At the r²SCAN level, Pt substituting for Li in Li2Ba2ZrS5 (C2/m) (1 in 6) shows a lattice constant a of 13.77 Å, a lattice constant b of 3.995 Å, a lattice constant c of 9.582 Å, a mean distance from the doped site to its 4 nearest neighbours of 2.406 Å and a change in volume per atom of -0.527 %. According to r2SCAN+rVV10, an atomically thin sheet of SnGeSSe (P21/m, monoclinic) (number of layers: 2) (remark: doubtful) has a cleavage energy of 0.43 J/m². According to r²SCAN, indium gallium arsenide (InGa4As5) (R3m, rhombohedral) has a volume of 23.9 Å³ per atom. According to r2SCAN+rVV10, vanadyl phosphate (C2/m, monoclinic) has an electron mass within layers of 4.4 m_e, an electron density of states mass of 12 m_e, an effective density of conduction states at 300 K of 1.1e+21 per cm³, a distance to the next conduction band of 0.00 eV, a hole mass of 2.4 m_e and a hole mass within layers of 1.7 m_e. According to r²SCAN, the La-Mg-Co-Sn compound La2MgCoSn (P4/mmm, tetragonal) has a shear modulus of 31.3 GPa, a Young's modulus of 79.2 GPa, a Poisson ratio of 0.26, a density of 5.97 g/cm³, a hydrostatic bulk modulus of 55.6 GPa and a universal anisotropy index of 0.52. At the HSE06 level, barium palladium silicide (BaPd2Si) (R-3m, rhombohedral) (using the BaPd2Ga cell parameters) shows a density of states within about 0.2 eV of the Fermi level of 0.511 states/eV per atom and a mean Fermi velocity of 6.456 10⁵ m/s. At the r²SCAN level, strontium europium aluminum germanide (SrEu2Al2Ge4) (C2/m, monoclinic) shows a states at the Fermi level per eV per atom of its element (Sr 4d) of 0.040, a states at the Fermi level per eV per atom of its element (Eu 5d) of 0.081, a states at the Fermi level per eV per atom of its element (Eu 4f) of 0.41, a states at the Fermi level per eV per atom of its element (Al 3p) of 0.013, a states at the Fermi level per eV per atom of its element (Ge 4s) of 0.003 and a states at the Fermi level per eV per atom of its element (Ge 4p) of 0.059. According to PET-OMat-S (machine-learned potential), hafnium vanadium tungsten oxide (HfV2WO10) (P4, tetragonal) has a bulk modulus of 101 GPa. According to HSE06, Cr 2p3/2 core-level photoemission in scandium chromite (Pnma, orthorhombic) has a binding energy from the valence band top of 573.32 eV. According to r2SCAN with HSE06 band edges, the Zr_Tm defect in perovskite LaTmO3 (growth conditions giving the lowest defect formation energy) has a formation energy with Fermi level at valence band top (charge +1) of -4.45 eV, a formation energy with Fermi level at valence band top (charge 0) of 0.81 eV, a formation energy with Fermi level at valence band top (charge -1) of 6.31 eV, a formation energy with Fermi level at valence band top (charge -2) of 11.82 eV and a formation energy with Fermi level at valence band top (charge -3) of 17.51 eV. At the HSE06 level, a Nb_Hf-N_O pair in monoclinic hafnium oxide shows a transition level above valence band (+3/0) of 1.34 eV, a transition level below conduction band (+3/0) of 4.34 eV, a transition level above valence band (0/-1) of 4.32 eV, a transition level below conduction band (0/-1) of 1.37 eV, a transition level above valence band (-1/-2) of 4.89 eV and a transition level below conduction band (-1/-2) of 0.80 eV. According to HSE06+D3, CIN (P4/nmm, tetragonal) (using the CBrN cell parameters) has a calculated smallest direct gap of 5.737 eV and a hole mass (harmonic mean over directions) of 1.393 m_e. According to r2SCAN with spin–orbit coupling, Ti6Fe5Co (Cmmm) has a magnetic anisotropy constant of 0.0055 MJ/m³, a magnetic anisotropy energy of 0.0013 meV per magnetic atom and a spin magnetisation of 0.08 T. At the HSE06 level, Cs2BrF (P4/nmm, tetragonal) shows a calculated band gap of 5.45 eV. According to r²SCAN, BaLa2Mg3 (P4/mmm) has a nearest neighbours (La–Mg) of 3.44 Å and a nearest neighbours (Ba–Mg) of 3.78 Å. At the r²SCAN level, Rb2K2PdO4 (C2/m) shows an energy above hull of 36 meV/atom, a cohesive energy of 3.20 eV/atom and a density of 3.97 g/cm³. According to r2SCAN+rVV10, barium tin phosphide (BaSnP) (P4/nmm, tetragonal) (remark: metallic, and in good metals electrons carry most of the heat) has a bulk over shear modulus of 2.48, a longitudinal sound speed of 3.54 km/s, a transverse sound speed of 1.81 km/s, a mean sound speed of 2.03 km/s, a Debye temperature of 190 K and a minimum lattice thermal conductivity of 0.39 W/(m K). According to r²SCAN, Ba5V3O12F apatite (10-10) (outermost layer BaO2, subsurface Ba2O, from the bulk band edges) has a surface ionization energy of 5.84 eV. At the HSE06+D3 level, C14H4Br10 (P-1) (at 2 GPa) shows a calculated band gap of 3.54 eV. According to HSE06, VF3·3H2O (R3m, rhombohedral) has a calculated band gap of 3.93 eV. At the HSE06 level, NiScAlO4 (Imma) shows an electronic permittivity of 3.73, a refractive index of 1.93, a birefringence of 0.032, a reflectance below the gap of 0.101 and an electronic polarisability of 8.30 Å³ per formula unit. According to r2SCAN+U, SrNi2(PO4)2·2H2O (C2/m) has a volume of 9.5 Å³ per atom. As measured, SrNi2(PO4)2·2H2O (C2/m) has a volume of 9.52 Å³/atom (296 K, diffraction). According to r2SCAN+rVV10 shifted to the HSE06 gap, indium sulfide (In2S5) (Cc, monoclinic) has a refractive index at 589 nm (perpendicular to the bc plane) of 2.67, a refractive index at 589 nm (along c) of 2.95 and a refractive index at 589 nm (along b) of 2.96. According to r2SCAN+rVV10, Sn3Se2I2 (C2/m, monoclinic) (remark: without LO-TO splitting) has a highest zone-center phonon of 157 cm⁻¹. At the r²SCAN level, monoclinic magnesium pyroborate shows a bulk modulus of 130 GPa. According to r²SCAN, Ag2HgSnSe2Te2 (Fmm2, orthorhombic) has a volume of 31.0 Å³ per atom. At the r2SCAN shifted to the HSE06 gap level, CuTi2O2(PO4)2 (P21/c, monoclinic) shows a refractive index at 589 nm (at 50° from a) of 1.81, a refractive index at 589 nm (along b) of 1.88 and a refractive index at 589 nm (at 22° from c) of 2.01. According to r²SCAN, the Ac-Mg-Au compound AcMg2Au (Cmcm, orthorhombic) has a permittivity at 633 nm (ε1) of -5.2 and a permittivity at 633 nm (ε2) of 26. At the r2SCAN with HSE06 band edges level, interstitial O in clinopyroxene ZnSiO3 (C2/c) (in the growth that favours it most) shows a formation energy with Fermi level in mid gap of 2.83 eV. At the HSE06 with spin–orbit coupling level, free holes in BiTeSe (C2/m, monoclinic) shows a highest power factor over relaxation time (300 K) of 20 ×10¹⁰ W/(m K² s), a highest power factor over relaxation time (600 K) of 48 ×10¹⁰ W/(m K² s) and a highest power factor over relaxation time (900 K) of 70 ×10¹⁰ W/(m K² s). At the PBEsol+DMFT level, Mn2AlB2 MAB phase (Cmmm) shows a largest lasting moment of a d shell in the paramagnet of 0.442 μB, a largest instantaneous moment of a d shell of 1.866 μB and a mass enhancement of the quasiparticles of 1.614. At the r²SCAN level, strontium orthogermanate (Fddd, orthorhombic) shows a field gradient Vzz (Sr) of -10.1 ×10²¹ V/m², a field gradient's asymmetry (Sr) of 0.50, a quadrupole coupling size (Sr) of 74.5 MHz, a highest NQR line (Sr) of 12.2 MHz, a field gradient Vzz (Ge) of 4.98 ×10²¹ V/m² and a field gradient's asymmetry (Ge) of 0.55.